DFT results

RaTe3 (space group No. 113) by r²SCAN+rVV10 -> formation energy per atom -1.05 eV/atom
AgTlSe (space group Pnma) by SevenNet-l3i5 (machine-learned potential) -> average volume per atom 25.6 A^3/atom [experiment: volume 25.11 Å³/atom (diffraction)]
Cs2NaGeSb2 (space group Ibam) by r²SCAN+rVV10 -> optical absorption per unit volume of a small spherical particle in water between 400 and 700 nm 11 μm²/μm³, optical absorption per unit volume of a small spherical particle in water between 700 and 1350 nm 3.1 μm²/μm³
Sr2Bi2O5 (space group No. 11), oxygen-site nitrogen, 2e (0.52, 0.25, 0.75), under optimal growth conditions for forming this defect by r²SCAN with HSE06 band edges -> energy of defect formation with the Fermi level at the gap centre 2.95 eV
Al3MoO6 (space group No. 146) by r²SCAN+U -> magnetic moment 0.00 μ_B/atom
ScPdCuSn (space group F-43m) by r2SCAN -> Bader volume averaged over Sc sites 10.8 Å³, Bader volume averaged over Pd sites 20.5 Å³, Bader volume averaged over Cu sites 15.6 Å³, Bader volume averaged over Sn sites 20.7 Å³
K2Na2HgP2 (space group R-3m) by r²SCAN+rVV10 -> nearest-neighbour Hg–P distance 2.38 Å, nearest-neighbour Na–P distance 3.08 Å, nearest-neighbour K–P distance 3.21 Å
Li3Tl3MgBr8 (space group No. 166) by r²SCAN+rVV10 -> CBM effective mass 0.43 m₀
ScTiCo4 (space group F-43m), on the lattice of ScHfCo4 by r2SCAN (remark: doubtful) -> magnetic moment 0.66 μ_B/atom
amorphous Al62Hf38 oxide by r²SCAN+rVV10 (remark: a learned potential made the glass) -> density 6.064 g cm⁻³, elastic modulus 160.086 GPa, average cation CN 5.288, bond length (mean) 1.945 Å, formation energy relative to the pure elements -3.427 eV/atom
ScRhGa2 (021) surface (space group No. 63), top layer Sc, then Ga by r2SCAN -> electron work function 3.83 eV
Rb3Sc3HfS8 (space group No. 166) by r²SCAN+rVV10 -> 4p-projected electron count per Rb site in the occupied bands 6.0, DOS-weighted average of E − E_VBM over occupied Rb 4p states -10.57 eV, 3d-projected electron count per Sc site in the occupied bands 1.6, 5d-projected electron count per Hf site in the occupied bands 2.6, 3p-projected electron count per S site in the occupied bands 4.9, DOS-weighted average of E − E_VBM over occupied S 3p states -1.98 eV
MgTiAg4 (space group No. 65), under uniaxial strain of -0.75% in the [100] direction by SCAN+rVV10 -> density of electronic states g(E) within roughly 0.2 eV on either side of the Fermi level 0.413 states/eV per atom
2D heterostructure GaGeTe/SnSe2 by r²SCAN+rVV10 with HSE06 band edges (remark: unreliable, as it has next to no gap; this method failed a lab check: barrier for holes) -> valence band offset (bottom layer relative to the top layer) -1.048 eV
KRhO2 (space group No. 164) by PBEsol -> K0 122 GPa
Rb3OF (space group C2/c) by r²SCAN+rVV10 -> average volume per atom 28.4 A^3/atom